When PuScSe4Tl2 in P2/m, No. 10 is calculated with r2SCAN+rVV10 shifted to the HSE06 gap, the theoretical absorption onset energy minus bandgap is 0.49 eV and the photon energy hν at the 10 per micron onset of direct absorption is 2.04 eV. We ran r2SCAN+rVV10 on Ba2CdZnSb2F2 in P-4m2 and found that its average electron effective mass is 0.19 m0. We ran DFT (r2SCAN) on Zr5FeRh2 in Pbam and found that its CIE L* is 79, its colour parameter a* is 0.00, its color parameter b* is 0.00 and its CIELAB chroma is 0.00. When Sr2Mn2O5 in Pbam is calculated with DFT (r2SCAN), the modulus of rigidity is 85 GPa and the E-modulus is 206 GPa. When PtCuAu2 in P4/mmm is calculated with DFT (r2SCAN), the plasma energy is 6.89 eV, the √⟨v_F²⟩ is 7.63 ×10⁵ m/s, the ρ0 × λ is 8.99 ×10⁻¹⁶ Ω m², the minimum plasma frequency is 6.80 eV, the largest principal plasma frequency is 6.94 eV and the resistivity scaling figure of merit ρλ for the best axis is 8.60 ×10⁻¹⁶ Ω m². When Ga3Ti in Pm-3m, No. 221 is calculated with DFT (r2SCAN), the electric field gradient (EFG) Vzz at titanium nuclei is 0.00 ×10²¹ V/m², the electric field gradient (EFG) Vzz at gallium nuclei is 6.18 ×10²¹ V/m², the ηQ(Ga) is 0.00, the magnitude of the Ga quadrupole coupling constant is 25.6 MHz and the highest Ga NQR frequency is 12.8 MHz. We ran DFT (r2SCAN) on CuO9P3 in P212121, No. 19 and found that its average electron effective mass is 14.00 m0. We ran hybrid DFT (HSE06) on Co3GeIrSi3 in R3, No. 146 and found that its volume per atom is 11.5 Å3/atom. We ran DFT (r2SCAN) on AsGaY2 in Cmcm, No. 63 and found that its Y 4d contribution to N(EF) in states per eV per Y atom is 0.60, its Ga 4s contribution to N(EF) in states per eV per Ga atom is 0.012, its Ga 4p contribution to N(EF) in states per eV per Ga atom is 0.21, its As 4s contribution to N(EF) in states per eV per As atom is 0.001 and its As 4p contribution to N(EF) in states per eV per As atom is 0.049. We ran DFT (r2SCAN) on Cu4Au4Sn in I4/m and found that its ε2 at 3 eV excluding the intraband (Drude) term is 9.3 and its ε2 at 5 eV excluding the intraband (Drude) term is 5.0. When chalcopyrite MgP2Si in I-42d, No. 122 is calculated with PBE0, the formation enthalpy is -0.51 eV/atom. When CrF8H2Na2 in C2/m, No. 12 is calculated with r2SCAN+U, the average Bader charge of Na is 0.92 e, the average Bader charge of Cr is 2.34 e, the average Bader charge of H is 0.76 e and the average Bader charge of F is -0.71 e. When GeLaY in I4/mmm, No. 139 is calculated with DFT (r2SCAN), the average Bader charge of La is 1.24 e, the average Bader charge of Y is 0.95 e and the average Bader charge of Ge is -2.19 e. We ran PET-OMat-S (machine-learned potential) on BPtRh2Sc in P4/mmm, No. 123 (on the lattice of ScRh2NiB) and found that its softest optical mode frequency at q = 0 (negative if unstable) is 53.14 cm⁻¹. Measurements on CdSe2Zn (alloy, F-43m) find a band gap of 2.1 eV (experimental value quoted from Adachi's 2009 compilation). When CdSe2Zn in Cm, No. 8 is calculated with GW (G₀W₀@r2SCAN), the theoretical electronic band gap is 2.08 eV. When BiGa in Fmmm, No. 69 is calculated with r2SCAN+rVV10, the unscreened free-electron (Drude) plasma energy is 8.79 eV, the smallest principal Drude plasma energy ħω_p is 7.24 eV, the lowest plasmon excitation energy is 13.71 eV, the LSPR quality factor −ε′/ε″ (λ = 633 nm) is 1.1, the solar absorptance at zero transmittance is 17 % and the luminous transmittance T_lum for a 10 nm thin film is 12 %.